{"formula": "K3NaCr2O8", "sg": "P-3m1", "xc": "r2SCAN meta-GGA", "single-crystal elastic constant C11 [GPa]": 63.0, "single-crystal elastic constant C12 [GPa]": 21.6, "single-crystal elastic constant C13 [GPa]": 15.2, "single-crystal elastic constant C33 [GPa]": 82.8, "single-crystal elastic constant C44 [GPa]": 15.9, "single-crystal elastic constant C14 [GPa]": -4.5, "measured": "C11 60.4 GPa (295 K, ultrasonic pulse-echo), C33 64.4 GPa (295 K, ultrasonic pulse-echo), C44 15.1 GPa (295 K, ultrasonic pulse-echo)"}
{"formula": "Ti₄TaIr₅", "sg": "P4/mmm, #123", "xc": "r2SCAN meta-GGA", "imaginary part of the interband dielectric function at 0.5 eV": 63, "imaginary part of the interband dielectric function at 0.75 eV": 24, "imaginary part of the interband dielectric function at 1 eV": 14, "imaginary part of the interband dielectric function at 1.25 eV": 13, "imaginary part of the interband dielectric function at 1.5 eV": 16, "imaginary part of the interband dielectric function at 2 eV": 27}
{"formula": "K₂TiSb₂Se₆", "sg": "C2/m, #12", "xc": "HSE06 hybrid DFT", "theoretical lowest direct bandgap [eV]": 1.04, "theoretical E_g (with SOC) [eV]": 0.96, "theoretical SOC-corrected minimum direct gap [eV]": 1.00}
{"formula": "antimony orthophosphate", "sg": "P2₁/m, #11", "xc": "r2SCAN+rVV10 and r2SCAN", "dimensionless Fröhlich coupling strength for electrons": 5.68, "valence-band Fröhlich constant": 3.61, "binding energy E_pol of a hole polaron [meV]": 222, "m_pol (holes) [mₑ]": 2.7, "mean polar LO phonon energy [meV]": 58}
{"formula": "C₆H₂₄B₂CrN₂", "sg": "C2/c, #15", "xc": "r2SCAN+rVV10", "single-crystal elastic constant C44 [GPa]": 5.0, "single-crystal elastic constant C55 [GPa]": 5.7, "single-crystal elastic constant C66 [GPa]": 5.1, "single-crystal elastic constant C15 [GPa]": -0.5, "single-crystal elastic constant C25 [GPa]": -0.2, "single-crystal elastic constant C35 [GPa]": 1.5}
{"formula": "BaV2O2F8", "sg": "P-1", "xc": "r2SCAN and r2SCAN+rVV10", "static k value": 7.6}
{"formula": "cupric molybdate", "sg": "Cmcm, #63", "case": "(110) surface, 9.6 Å film", "xc": "HSE03", "remark": "doubtful: the run may have ended in a false, metastable or unconverged electronic or spin state", "surface ionization energy [eV]": 5.99}
{"formula": "Pt(001) on TiO2(110) (brookite structure)", "xc": "r2SCAN+rVV10", "remark": "this method failed a lab check: a work of adhesion's change between two substrates", "ideal work of separation [J/m2]": 1.07, "work of adhesion (limited to the metal's work of cohesion) [J/m2]": 1.07, "θ_c [degrees]": 125}
{"formula": "magnesium chromate(VI)", "sg": "Cmcm, #63", "case": "(011) surface, no spin", "xc": "r2SCAN meta-GGA", "surface ionization energy [eV]": 7.84}
{"formula": "RaSi", "sg": "Cmcm", "xc": "r2SCAN meta-GGA", "volume [A^3/atom]": 34.0}
{"formula": "Zn₄AsNBr₂", "sg": "I4̄, #82", "xc": "r2SCAN meta-GGA", "N 2p PDOS per atom integrated over occupied states": 4.9, "VBM-referenced center of mass of the occupied N 2p partial DOS [eV]": -2.74, "Br 4p PDOS per atom integrated over occupied states": 5.7, "VBM-referenced center of mass of the occupied Br 4p partial DOS [eV]": -3.03}
{"formula": "P63/mmc V2AlC(0001) on Pnnm PtO2(100)", "xc": "r2SCAN+rVV10", "shortest distance across the interface [Å]": 1.87, "interface dipole (ID) [eV]": -2.15}
{"formula": "ZrSe₂I₂", "sg": "C2/m, #12", "case": "+2% biaxial strain in the (001) plane", "xc": "DFT-LDA", "elastic strain energy [meV/atom]": 5.234, "mean in-plane stress (negative in compression) [GPa]": 1.324}
{"formula": "CuGeF₆", "sg": "P1̄, #2", "case": "-1% biaxial strain in the (001) plane", "xc": "SevenNet-0 (machine-learned potential)", "elastic strain energy [meV/atom]": 0.283, "mean in-plane stress (negative in compression) [GPa]": -0.368}
{"formula": "Sr5Co2N4", "sg": "P4/ncc", "xc": "r2SCAN meta-GGA", "bulk modulus K [GPa]": 58}
{"formula": "hafnium indium carbide MAX phase", "sg": "P6₃/mmc, #194", "xc": "PBEsol+SOC", "TCR at 300 K [% per K]": 0.38, "77 K resistivity [μΩ cm]": 1.9, "resistivity of a 8 nm nanowire along the most favorable of the three axes at 300 K [μΩ cm]": 19, "current-weighted carrier mean free path ℓ (300 K) [nm]": 16, "Drude relaxation time at 300 K [fs]": 25, "Wiedemann–Franz electronic thermal conductivity at 300 K [W/m·K]": 59}
{"formula": "Ba6Sr3Ir", "sg": "Cmcm", "xc": "r2SCAN meta-GGA", "energy above the hull (EAH) [meV/atom]": 26, "cohesion energy [eV atom⁻¹]": 2.58, "crystal density [g/cm³]": 3.71, "E_form (SOC) [eV atom⁻¹]": -0.090}
{"formula": "BSF", "sg": "P3m1, #156", "case": "on the lattice of BSeF", "xc": "HSE06+BSE", "E_b (lowest direct exciton) [eV]": 0.842, "refractive index at λ = 589 nm from the Bethe–Salpeter equation": 2.202}
{"formula": "RbTl₂VCl₆", "sg": "R3̄, #148", "xc": "r2SCAN+U+rVV10", "magnetic moment [μ_B/atom]": 0.20}
{"formula": "Au₃NbTe₄", "sg": "P4̄3m, #215", "xc": "r2SCAN+rVV10", "theoretical energy gap [eV]": 1.18}
{"formula": "Mg2Cu3Si", "sg": "P63/mmc", "case": "dilute Ga solute", "xc": "r2SCAN meta-GGA", "remark": "it replaces Si; with a chemical potential of -0.85 eV for the replaced atom", "solution energy E_sol (elemental solute reference) [eV]": -0.85}
{"formula": "VRhIrZn", "sg": "Pmm2, #25", "xc": "r2SCAN meta-GGA", "vanadium site moment [μ_B]": 0.88}
{"formula": "rubidium lanthanum tungstate", "sg": "C2/m, #12", "xc": "r2SCAN meta-GGA", "highest lattice vibrational frequency [cm^-1]": 951, "highest zone-centre LO frequency [cm^-1]": 943, "first moment of the normalized phonon density of states [cm^-1]": 352, "Debye temperature Θ_D based on the mean phonon frequency ⟨ω⟩ [K]": 675, "width of the widest forbidden frequency range between phonon bands [cm^-1]": 44, "zero-point energy (ZPE) [meV/atom]": 65.5}
{"formula": "Ge₂Si₂C", "sg": "Cm, #8", "xc": "r2SCAN meta-GGA", "cell length a [Å]": 12.07, "lattice constant b [Å]": 3.620, "cell parameter along the c axis [Å]": 8.837, "crystal density [g/cm³]": 4.215, "mean nearest-neighbor separation [Å]": 2.071, "interaxial angle β in the conventional cell [degrees]": 119.4}